First-principles data

Formula, Symmetry, Case, measured, Functional, Remark, Result
CaOsSi, P4/nmm, -, -, DFT-PBEsol, -, resistivity at 300 K of a square wire 8 nm wide 48.8 μΩ cm
WNb, Pm3̄m, -, -, PET-OMAD-S (machine-learned potential), without LO-TO splitting, top optical phonon 234 cm⁻¹
MgFeB2, Pnma, -, -, "a learned potential, quasi-harmonic to first order, on a structure that the potential relaxed and DFT didn't", -, thermal expansion along c at 300 K by a learned potential 7.8 10⁻⁶/K
molybdenum diselenide, -, "two-dimensional (2D) nanosheet, +2% uniaxial strain in its plane, at right angles to a shortest lattice vector, other dimensions held", -, DFT-PBEsol, -, lowest optical phonon at the zone centre (negative if imaginary) 165.8 cm⁻¹
B2 CuSc, -, -, volume = 17.26 Å³/atom (diffraction), DFT (LDA), -, volume 15.7 Å³ per atom
Sr₂CoCrO₅, Ima2, -, -, r2SCAN+U, -, volume 13.9 Å³ per atom
zinc-blende SiGe, F-43m, -0.5% biaxial strain in the (001) plane, -, PBE0, -, calculated smallest direct gap 3.474 eV
Bi₂Sb₂SeTe₅, C2/m, "two-dimensional (2D) nanosheet, 3 layers", -, r2SCAN+D3(BJ), -, cleavage energy 0.30 J/m²
In₂AlP₂Sb, I4̄m2, -, -, PET-OMAD-S (machine-learned potential), -, lowest optical phonon at the zone centre (negative if imaginary) 35.21 cm⁻¹; mean lattice thermal conductivity at 300 K 10.23 W/(m K); lattice thermal conductivity across the c axis at 300 K 12.48 W/(m K); mean lattice thermal conductivity at 300 K with a single isotope of each element 10.26 W/(m K)
SrS5O16, P1, -, -, r2SCAN+rVV10, -, "lowest optical vibration 38 cm⁻¹; highest vibration at Γ, with the longitudinal shift 1514 cm⁻¹; total width of the hyperbolic ranges 516 cm⁻¹; lowest polar vibration 41 cm⁻¹"
lanthanum oxide hydroxide, Pmn2₁, -, -, "r2SCAN, for one domain at 0 K", -, size of the longitudinal piezoelectric coefficient d along c 0.8 pC/N
gallium(III) nitride, -, -, "highest zone-centre phonon = 692 cm⁻¹ (300 K, inelastic x-ray scattering)", DFT-PBEsol, without LO-TO splitting, top optical phonon 680 cm⁻¹
CuBO₂, Cc, -, -, DFT-HSE06, -, net moment 0.00 μB per atom
orthorhombic perovskite barium titanium oxide, -, "+2% biaxial strain in the (010) plane, other dimensions held", "unstrained BaTiO3 (tetragonal, P4mm): smallest direct gap = 3.05 eV (single crystal, 298 K, from k^2 extrapolation, optical absorption edge)", DFT-HSE06, -, calculated smallest direct gap 4.150 eV
SrPd₂Si₂, I4/mmm, -, -, "r2SCAN, for the best-conducting or the mean polarisation", -, energy of the lowest plasmon for the best-conducting or the mean polarisation 14.33 eV
ordered HgS₀.₅Se₀.₅, P4̄m2, -, -, DFT-HSE06, -, calculated band gap 0.00 eV